Calculated properties

r²SCAN gives tetragonal NiIrPt6 (I4/mmm) a reflectivity at 450 nm of 71 %, a reflectivity at 550 nm of 75 %, a reflectivity at 633 nm of 75 % and a reflectivity at 650 nm of 76 %. r2SCAN+rVV10 with HSE06 band edges predicts that the rhombohedral SrCN2(01-12)/tetragonal ZnF2(100) interface has an Ev(SrCN2) - Ev(ZnF2) of 3.01 eV and an Ec(SrCN2) - Ec(ZnF2) of 1.27 eV. PET-OMat-S (machine-learned potential) predicts that BaSr3RhAu (Pmm2) has a highest Γ-point phonon frequency of the simulation cell of 130.7 1/cm. r2SCAN+D3(BJ) predicts that 1T-niobium(IV) selenide (+2.4% [11-20] uniaxial strain) has a mean transverse normal strain of -0.495 %. r²SCAN predicts that trigonal Fe3Al2O2N (P-3m1) has a volume of 10 A^3/atom. r²SCAN predicts that trigonal MgTiTeO6 (P-31c) (T/K = 600) has a third-order anharmonic force in classically sampled thermal configurations as a percent of the harmonic force of 19, a percentage share of four-phonon interactions in the scattering of heat-conducting phonons of 9 and a percentage of lattice thermal conductivity from wave-like tunnelling of 16. r2SCAN+U gives orthorhombic BaCr2O4 (Pmmn) an elastic stiffness C44 of 35.7 GPa, an elastic stiffness C55 of 84.5 GPa and an elastic stiffness C66 of 15.2 GPa. r2SCAN+rVV10 gives triclinic InSe3 (P1) (T/K = 300) a grain-interior phonon thermal conductivity parallel to a at 100 nm grain size of 1.7 W/mK, a lattice contribution to the thermal conductivity along b within one grain of size 100 nm of 0.53 W/mK and a phonon thermal conductivity in the c direction inside one 100 nm grain of 0.78 W/mK. r2SCAN+rVV10 gives MgIn2Te4 (I-42m) a crystal density of 5.17 g/cm3, a decomposition energy (negative if stable) of -7 meV/atom and a cohesive energy (E_coh) of 3.05 eV/atom. In experiments on it, the density is 5.39 g/cm³ (β-Cu2HgI4 type). r2SCAN+rVV10 gives tetragonal Ta4S9Br8 (I4mm) a volume of 27 A^3/atom. Experiment gives it a volume of 27.03 Å³/atom (295 K, diffraction). GW (G₀W₀@r2SCAN) predicts that Cs2TeSe2 (Cmc21) (start: r²SCAN) has a calculated band gap Eg of 2.1 eV. HSE06 gives monoclinic Te3SeO8 (C2) a lowest zone-centre optic mode frequency (negative when imaginary) of -36.39 1/cm. r²SCAN predicts that tetragonal MgSnN2 (magnesium tin nitride) (I-42d) (T/K = 600) has a phonon frequency at which cumulative κ_lat reaches 50% of the total of 73 1/cm and a phonon frequency at which cumulative κ_lat reaches 90% of the total of 161 1/cm. r²SCAN predicts that monoclinic Ag3In2(PO4)3 (C2/c) has an elastic stiffness C46 of -3.0 GPa. r²SCAN gives a (100)-oriented orthorhombic Ba2In surface (Pnma) (15.7 Å thick layer) an electron work function of 2.2 eV. r²SCAN predicts that cubic Li3Pd (Fm-3m) has an elastic stiffness C11 of 43.2 GPa, an elastic stiffness C12 of 35.2 GPa and an elastic stiffness C44 of 30.2 GPa. r²SCAN gives tetragonal Hf2Fe2CoRhAl2 (P-4m2) a total magnetic moment per atom of 0.0 μB per atom. r2SCAN+rVV10 predicts that orthorhombic La4AuTe3 (Cmmm) has a Drude plasma energy ħΩ_p of 2.35 eV, a square root of the mean-square Fermi velocity of 3.16 ×10⁵ m/s, a λ × ρ0 of 31.3 ×10⁻¹⁶ Ω m², a minimum plasma energy ħω_p of 1.76 eV, a highest plasma frequency ωp in any direction of 2.91 eV and a resistivity–mean free path product along the best axis of 21.4 ×10⁻¹⁶ Ω m². r²SCAN predicts that the (20-25) surface of Lu2OsAl3 (R-3m) has an electron work function of 3.7 eV. r2SCAN with HSE06 band edges predicts that a vanadium vacancy (Vac(V)) in orthorhombic Zn2VN3 (Cmc21) has a (3+/1+) level relative to the valence band maximum of 0.97 eV, a (3+/1+) level's depth below the conduction band minimum of 1.37 eV, a (1−/3−) level relative to the valence band maximum of 2.33 eV and a (1−/3−) level's depth below the conduction band minimum of 0.02 eV. r²SCAN gives Sc3ZrIn (C2/m) a Drude plasma energy ħΩ_p of 2.47 eV, a square root of the mean-square Fermi velocity of 2.64 ×10⁵ m/s, a λ × ρ0 of 23.6 ×10⁻¹⁶ Ω m², a minimum plasma energy ħω_p of 1.56 eV, a highest plasma frequency ωp in any direction of 3.51 eV and a resistivity–mean free path product along the best axis of 13.3 ×10⁻¹⁶ Ω m². PBE+D3 gives cubic ZrW2O8 (zirconium tungstate) (P213) (remark: D3 may have made this false) a unit-cell parameter a of 9.241 Å. Experiment gives it a = 9.18 Å (cubic, 2 K, high-resolution powder diffraction). PET-OMat-S (machine-learned potential) predicts that a nanosheet of WS2 (tungsten disulphide) has a lowest zone-centre optic mode frequency (negative when imaginary) of 287.6 1/cm. r2SCAN+rVV10 with HSE06 band edges gives Se vacancy in Ga2SbSe4 (P4/nnc) (in the growth that favours it most) a defect formation energy at the valence band maximum (q = -4) of 9.30 eV.